Calculated properties

Crystal & Space group & Case & experiment & Theory & Remark & Result \\
\hline
γ0-Li2MgSiO4 & - & - & - & DD-r2SCANH & - & difference between the lowest direct and fundamental band gaps (E_dir − Eg) in DD-r2SCANH 0.00 eV \\
UO2(SeO3) & P21/m & (001) surface & - & r2SCAN+rVV10 & - & depth of the conduction band minimum below the vacuum level in semilocal DFT 4.71 eV; VBM depth below vacuum (semi-local functional) 7.19 eV \\
HgIBr & Pmn21, #31 & - & - & r2SCAN+D4 & - & ρ 6.01 g/cm³; formation energy with respect to competing phases 35 meV per atom \\
BaSn2Br6 & P-31m, #162 & - & - & HSEsol & - & V/N 37.6 Å³ per atom \\
SrYAl2Si2 & P63/mmc, #194 & - & - & DFT-r2SCAN & - & total magnetic moment per atom 0.00 Bohr magnetons per atom \\
BaPbMnO4 & I4mm, #107 & - & - & DFT-r2SCAN & - & ΔHf -2.10 eV atom⁻¹ \\
Hf2Ti2C3N & R-3m, #166 & carbon-site phosphorus (next to 6 Hf), with 8.33% phosphorus & - & DFT-PBEsol & - & N(E) within ~0.4 eV of EF 0.256 states/eV per atom \\
YLu2B6 & R-3m & - & - & DFT-PBEsol & - & transverse acoustic velocity vT in polycrystalline form 4.594 km s⁻¹; ΘD (elastic) 670.0 K \\
altaite (PbTe) & - & - & Poisson's ratio 0.26, longitudinal speed of sound 2910 m/s (rock-salt, ultrasonic), transverse speed of sound 1600 m/s (NaCl type), Debye temperature 136 K (from elastic constants, ultrasonic wave velocity) & DFT-PBEsol & - & polycrystalline Poisson's ratio ν (Hill average) 0.246; polycrystalline longitudinal sound velocity 3.133 km s⁻¹; transverse acoustic velocity vT in polycrystalline form 1.817 km s⁻¹; ΘD (elastic) 186.6 K \\
HgF2 & Pnma, #62 & - & - & DFT-r2SCAN & - & total magnetic moment per atom 0.00 Bohr magnetons per atom \\
InB3N4 & P-43m, #215 & under biaxial strain of +1.5% in the (001) plane & - & DFT-PBEsol & - & polycrystalline Poisson's ratio ν (Hill average) 0.265; polycrystalline longitudinal sound velocity 9.309 km s⁻¹; transverse acoustic velocity vT in polycrystalline form 5.265 km s⁻¹; ΘD (elastic) 867.9 K \\
ScAlN2 & R3m, #160 & [1-100] axis strained uniaxially by +0.8% & - & DFT-PBEsol & - & polycrystalline longitudinal sound velocity 8.464 km s⁻¹; transverse acoustic velocity vT in polycrystalline form 4.123 km s⁻¹; ΘD (elastic) 596.3 K \\
PdCuSn2 & P-3m1 & - & - & MACE-MPA-0 (machine-learned potential) & - & lowest ω_opt(Γ) (< 0 if imaginary) 103.7 cm^-1 \\
BaNi2Si2 & I4/mmm, #139 & - & - & DFT-r2SCAN & - & ρ 5.31 g/cm³; formation energy with respect to competing phases 77 meV per atom; energy of cohesion 4.65 eV atom⁻¹; DOS at EF 0.47 per eV per atom \\
Pt3CuAl8 & P4/mmm, #123 & - & - & DFT-r2SCAN & - & total solar absorptance of a smooth, flat surface 21 %; plasmonic quality factor −ε1/ε2 at 532 nm 1.89; reflectivity R(λ = 532 nm) 74 %; daylight transmittance at a film thickness of 10 nm 54 %; polarised reflectance contrast ΔR at 532 nm 11 points \\
Li3MnFe3O8 & R-3m, #166 & - & - & r2SCAN+U & - & ΔHf -1.92 eV atom⁻¹ \\
NaAs3 & R-3m, #166 & - & - & PET-OMat-S (machine-learned potential) & doubtful: the cell is unstable against strain in DFT & elastic constant C11 0.49 GPa; elastic constant C12 25.05 GPa; elastic constant C13 6.79 GPa; elastic constant C33 25.81 GPa; elastic constant C44 0.18 GPa \\
Ga2AlN3 & I-4m2, #119 & in the In2AlN3 lattice & - & DFT-PBE & - & conduction-band effective mass 0.10 mₑ \\
BaVO2N & P4mm, #99 & - & - & r2SCAN+rVV10 & - & total magnetic moment per atom 0.00 Bohr magnetons per atom \\
Ba2SnGeO6 & Fm-3m, #225 & - & - & DFT-r2SCAN & - & r2SCAN electronic dielectric constant 4.82 \\
WSi & Pm-3m, #221 & - & - & DFT-PBEsol & - & N(E) within ~0.2 eV of EF 1.089 states/eV per atom; average Fermi velocity 4.648 10⁵ m/s; G_VRH 64.77 GPa; Young's modulus E in the Hill approximation 178.8 GPa; elastic constant C11 294.0 GPa; elastic constant C12 225.0 GPa \\
zinc-blende AlAs & F-43m & - & C44 57.2 GPa (zinc blende, 300 K), Poisson's ratio 0.3 (zincblende), Knoop hardness 5 GPa, longitudinal speed of sound 5.7 km/s (approximate, derived from GaAs/AlAs superlattice line frequencies with elastic model, along growth axis, Raman folded acoustic phonons), Debye temperature 416 K (single crystal) & DFT-PBEsol & - & elastic constant C44 51.68 GPa; polycrystalline Poisson's ratio ν (Hill average) 0.267; estimated Vickers hardness (empirical correlation) 5.995 GPa; polycrystalline longitudinal sound velocity 5.807 km s⁻¹; transverse acoustic velocity vT in polycrystalline form 3.273 km s⁻¹; ΘD (elastic) 382.1 K \\
BN & F-43m, #216 & under biaxial strain of +0.5% in the (111) plane & unstrained BN (F-43m): volume 5.91 Å³/atom (diffraction) & SevenNet-0 (machine-learned potential) & - & V/N 6.0 Å³ per atom \\
Mg7Si3O13 & P-43n, #218 & - & - & r2SCAN+rVV10 & - & ρ 2.67 g/cm³; formation energy with respect to competing phases 132 meV per atom; energy of cohesion 5.78 eV atom⁻¹ \\
pseudowollastonite-type BaGeO3 & - & - & BaGeO3 (hexagonal): density 4.73 g/cm³ & DFT-r2SCAN & - & ρ 4.68 g/cm³; formation energy with respect to competing phases -32 meV per atom; energy of cohesion 5.39 eV atom⁻¹ \\
cubic SrCl2 & - & +3% biaxial (001) strain at constant perpendicular cell length & - & DFT (LDA) & - & lowest ω_opt(Γ) (< 0 if imaginary) 138.5 cm^-1 \\
AgAuF4 & Immm, #71 & - & - & DFT-r2SCAN & - & ρ 7.52 g/cm³; formation energy with respect to competing phases 73 meV per atom; energy of cohesion 2.85 eV atom⁻¹ \\
BaAlH5 & Pna21, #33 & - & - & DFT-HSE06 & - & calculated band-gap energy 3.66 eV \\
YIn2Cu3O6 & C2/m, #12 & - & - & PBEsol+U & - & conduction-band effective mass 0.54 mₑ \\
La3W2N7 & Fmm2, #42 & - & - & r2SCANh & - & ΔHf -1.29 eV atom⁻¹ \\
Ca(SCN)2 & P21/c, #14 & - & - & r2SCAN, of the electrons alone, at long wavelengths & - & optical anisotropy Δn 0.504; optical refractive index 1.808 \\
Na & Im-3m, #229 & at 2 GPa & Na (Im-3m) at ambient pressure: volume 37.98 Å³/atom (78 K, diffraction) & PET-OMat-S (machine-learned potential) & - & V/N 30.8 Å³ per atom \\